Computed values

With DFT (r2SCAN), we obtain for MoCu4O5 (P21, no. 4) a magnetization M of 0.00 μB/atom.
Calculations on β-AlCo with DFT (r2SCAN) yield a magnetization M of 0.00 μB/atom.
Calculations on Ag5Co2F12 (C2/m) with r²SCAN+U yield a magnetization M of 0.00 μB/atom.
With DFT (PBEsol), we obtain for Ti3CN (R3m) (remark: the magnetic order is undecided) a magnetization M of 0.08 μB/atom.
With DFT (r2SCAN), we obtain for VNb9 (R-3m, no. 166) a magnetization M of 0.00 μB/atom.
Calculations on NiIrMnV (Pmmm, no. 47) (-2% uniaxial strain along [100]) with PBEsol+SOC (remark: doubtful) yield a magnetization M of 0.43 μB/atom.
Calculations on CrSrRbO4 (P21/m, no. 11) with r²SCAN+U yield a magnetization M of 0.14 μB/atom.
Calculations on FeCu6O8 (Fm-3m, no. 225) with r²SCAN+U+rVV10 (remark: the magnetic order is undecided) yield a magnetization M of 0.27 μB/atom.
Calculations on Mn3Hg2O8 (C2/m, no. 12) with r²SCAN+U yield a magnetization M of 0.00 μB/atom.
With DFT (r2SCAN), we obtain for Cs7CNBr6 (R3, no. 146) a magnetization M of 0.00 μB/atom.
Calculations on Co2TiGe (I4/mmm, no. 139) with DFT (r2SCAN) yield a magnetization M of 0.50 μB/atom. Experimentally, Co2TiGe (phase not stated) has a saturation moment per atom of 0.485 μB (at 4.2 or 5 K).
Calculations on L12 PtFe3 (Pm-3m, no. 221) with vdW-DF2 yield a magnetization M of 2.13 μB/atom. When PtFe3 (Pm-3m) is measured, the saturation moment per atom is 2.15 μB.